## C6H16Cl2N2Pd [Cc]
r2SCAN with spin–orbit coupling results
valence-band spin splitting: 4 meV
conduction band spin-splitting energy: 0.00 meV

## CsAu2AsSe4 [I222]
r2SCAN+rVV10 results
mean atomic volume: 30.9 Å³ per atom

## Fr2CoO3 [Cmcm]
r2SCAN+U results
absolute local spin moment on Co including SOC: 2.84 μ_B

## Ra2YIrO6 [Fm-3m]
r2SCAN meta-GGA results
reflectance at 450 nm: 22 %
reflectance at 550 nm: 19 %
reflectance at 633 nm: 18 %
reflectance at 650 nm: 17 %

## 2H-AgAlO2, substitutional arsenic impurity at the aluminum site, substituted fraction x = 1/8
HSE06 hybrid DFT results
substitution energy: 7.38 eV

## VCr2Pd8 [C2/m]
r2SCAN meta-GGA results
orbital-resolved DOS at EF for V 3d (eV⁻¹ per V atom): 1.88
orbital-resolved DOS at EF for Cr 3d (eV⁻¹ per Cr atom): 1.13
orbital-resolved DOS at EF for Pd 4d (eV⁻¹ per Pd atom): 0.52

## Ru2InSn [P4/mmm]
r2SCAN meta-GGA results
calculated VBM–CBM gap: 0.00 eV

## α-Bi2O2(SeO3) [Aem2]
r2SCAN meta-GGA results
formation energy: -1.20 eV atom⁻¹
measured: formation enthalpy -884.5 kJ/mol (polycrystal, 298.15 K, decomposition equilibrium)

## Ag4Sn [I4/m]
r2SCAN meta-GGA results
C33: 109.6 GPa
C44: 36.41 GPa
polycrystalline Poisson's ratio ν (Hill average): 0.390
aggregate compressional wave velocity VP: 3.500 km/s
polycrystalline transverse sound velocity: 1.486 km/s
Debye temperature from elastic constants: 189.2 K

## Tl2GeS3 [P-1]
r2SCAN+rVV10 results
bulk elastic modulus: 22 GPa

## Sb5O7F [C2/m]
r2SCAN+rVV10 results
antimony 5s occupation number per atom: 1.6
centre of gravity of the occupied Sb 5s states with respect to the top of the valence band: -6.18 eV
antimony 5p occupation number per atom: 1.5
centre of gravity of the occupied Sb 5p states with respect to the top of the valence band: -3.54 eV
oxygen 2p occupation number per atom: 5.0
centre of gravity of the occupied O 2p states with respect to the top of the valence band: -3.31 eV

## Hg2ZnS3 [P3m1], (11-20)-oriented surface, Hg2ZnS3-terminated, with Hg2ZnS3 beneath
r2SCAN meta-GGA results
outward relaxation of surface Hg atoms relative to the slab center: -0.35 angstrom
outward relaxation of surface Zn atoms relative to the slab center: -0.73 angstrom

## wurtzite ZnO, zinc divacancy
HSE06 hybrid DFT results
remark: the host may rearrange around v_Zn–v_Zn(0); shallow levels aren't counted
upper limit of the stable charge-state range: 0 e

## hexagonal OsB2
r2SCAN meta-GGA results
ħΩ_p: 3.8 eV
square root of the mean-square Fermi velocity: 0.40 ×10⁶ m/s
D(EF) including both spins: 0.31 per eV per atom
dimensionless electron–phonon coupling (EPC) strength λ: 0.65
transport EPC parameter: 0.65
phonon energy at which the cumulative transport electron-phonon coupling reaches half its total: 17 meV
measured: OsB2 (Pmmn): electron–phonon coupling constant 0.5 (by McMillan's formula, inverted McMillan formula)

## Mg5PdIn [P4/mmm]
r2SCAN meta-GGA results
formation energy: -0.31 eV atom⁻¹

## La4N2Te2Se [C2/m], absolute temperature 300 K
r2SCAN+rVV10 results
lattice thermal conductivity κL in the a direction: 2.2 W/(m·K)
b-direction phonon thermal conductivity kph: 4.5 W/(m·K)
lattice thermal conductivity along the c axis: 1.8 W/(m·K)

## SrCaZr2O6 [Cmmm]
r2SCAN meta-GGA results
remark: has imaginary modes
high-frequency dielectric constant: 4.26
index of refraction: 2.06
birefringence Δn: 0.024
sub-gap reflectivity R: 0.121
electronic polarisability: 16.9 Å³ per formula unit
maximum polar-mode LO frequency ωLO: 768 1/cm

## CuVF6 [I4/mmm]
r2SCAN meta-GGA results
energy above the convex hull: 33 meV per atom
atomisation energy per atom: 4.35 eV atom⁻¹
volumetric mass density: 3.29 g/cm^3

## ZrTi5C6 [P-3m1]
DFT (PBEsol) results
mean atomic volume: 10.4 Å³ per atom

## Pu2ZnSi3 [Fmmm]
r2SCAN meta-GGA results
ρλ along the worst axis: 45.0 ×10⁻¹⁶ Ω m²

## NaYSe2 [R-3m]
r2SCAN+rVV10 results
Y–Se nearest-neighbor distance: 2.86 angstrom
Na–Se nearest-neighbor distance: 3.00 angstrom

## CaAu6Al [P4/mmm]
r2SCAN meta-GGA results
unscreened intraband plasma energy: 5.28 eV
lowest bare plasma energy over all polarisations: 4.33 eV
plasmonic quality factor −ε1/ε2 at 633 nm: 1.4
fraction of incident sunlight absorbed by an opaque specimen: 27 %
visible light transmittance of a 10 nm film: 40 %
hyperbolic spectral bandwidth Δ(ħω): 0.00 eV

## TaCu3Zn2 [P4/mmm], neutral interstitial hydrogen, 24-atom supercell, referenced to the pure elements
mBEEF results
remark: doubtful: it includes the strain energy of another functional's geometry
defect formation enthalpy ΔHf: 0.04 eV

## BeCdGe2P4 [I-4], substitutional manganese impurity at the germanium site, 2d site at (0, 0.5, 0.75)
r2SCAN with HSE06 band edges results
(0/-) defect level above the top of the valence band: 0.94 eV
(0/-) defect level below the bottom of the conduction band: 0.78 eV
(-/2-) defect level above the top of the valence band: 1.48 eV
(-/2-) defect level below the bottom of the conduction band: 0.24 eV

## TaRu2In [Fm-3m]
HSE06 hybrid DFT results
formation energy: -0.59 eV atom⁻¹

## shandite-type Pd3Tl2S2
r2SCAN meta-GGA results
small-sphere absorption in water over the 400–700 nm range: 21 μm²/μm³
small-sphere absorption in water over the 700–1350 nm range: 8.2 μm²/μm³

## Cs5Au4At [I4/m]
r2SCAN meta-GGA results
zz component of the At electric-field-gradient tensor in its principal axis system: -5.16 ×10²¹ V/m²
(Vxx − Vyy)/Vzz at the At site: 0.00

## AgCu2PSe4 [I-42m], temperature: 600, bands: hse06, carriers: holes, doping: 19
strained cells' levels (r2SCAN, without spin-orbit coupling) results
deformation potential E_def of the valence band: 2.6 eV

## Al6TeO12 [P-31c]
HSE06 hybrid DFT results
calculated VBM–CBM gap: 5.06 eV

## cubic AlF3
r2SCAN meta-GGA results
remark: without LO-TO splitting
highest-frequency Γ mode without LO–TO splitting: 666 1/cm

## ZnSiO3 [Cmme], (010)-oriented surface
the study of adsorption in HSE06+D4 (starting from r2SCAN's structures) results
E_ads of OH (HSE06+D4): 2.26 eV

## Zr6AuTe2 [P-62m]
r2SCAN meta-GGA results
plasma frequency: 2.48 eV
square root of the mean-square Fermi velocity: 3.23 ×10⁵ m/s
ρ0 × λ: 28.3 ×10⁻¹⁶ Ω m²
smallest principal plasma frequency: 1.15 eV
ħω_p (max): 3.98 eV
ρ × λ (best axis): 11.9 ×10⁻¹⁶ Ω m²